Compound  Space group  System  Theory  Volume per atom [A^3/atom]  measured
AgAuCs6O2  P-6m2  -  SevenNet-l3i5 (machine-learned potential)  41  -
ClFHTl  Ima2  -  optB86b-vdW  21  -
Ir3Ni5Ta4  C2/m  -  r2SCAN+rVV10  14  -
B19 VPt  Pmma  -  r2SCAN  14  VPt (P4/mmm): volume 14.08 Å³/atom (diffraction)
As2SeS2  P21/c  -  r2SCAN+D4  24  -
Ag2As2Ba  I4/mmm  ε_[001] = +1.6%, uniaxial  optB88-vdW  24  unstrained Ag2As2Ba (I4/mmm): volume 23.02 Å³/atom (295 K, diffraction)
Ge2MgSe2Te  Immm  -  SevenNet-0 (machine-learned potential)  24  -
Na3NbSe2Te2  Fmm2  -  PBEsol+D3(BJ)  26  -
Ba3F8Ra  Pm-3m  -  r2SCAN+SOC  20  -
MnP-type NiSi  Pnma  +1.5% uniaxial strain along [010]  HISS  12  unstrained NiSi (Pnma): volume 12.10 Å³/atom (diffraction)
CF5NS2  P-1  under biaxial strain of -1% in the (100) plane  HSE06+D3  15  unstrained CF5NS2 (P-1): volume 15.72 Å³/atom (diffraction)
BaH4Rb2  I-42d  -  r2SCAN  21  -
tetragonal AgInS2  -  -  LAK  26  volume 24.16 Å³/atom (diffraction)
La3ZnGaSe7  P63  -  r2SCAN+rVV10  26  -
CoLiSe3Ti  P2_1/m  -  r2SCAN  21  -
F5IrTi  I-4  -  r2SCAN+U  16  -
AsNaSe2  R-3m  -  LDA  22  AsNaSe2 (Pc): volume 25.47 Å³/atom (100 K, diffraction)
Ba3Eu3NaO20Si6  Ama2  -  r2SCAN  15  volume 14.87 Å³/atom (293 K, diffraction)
double perovskite Ba2O6SbY  Fm-3m  -  HISS+SOC  15  -
ClCs4I4Tl  I4  ε_[100] = +0.8%, uniaxial  r2SCAN  54  -
BiLa6O12  R-3  -  r2SCAN  17  -
H6LaNaNi  P3m1  -  r2SCAN  10  -
Cu2CdSnSeTe3  Cm  -  MACE-MPA-0 (machine-learned potential)  30  -
AsBaMgPSr  Cmc2_1  -  r2SCAN+rVV10  29  -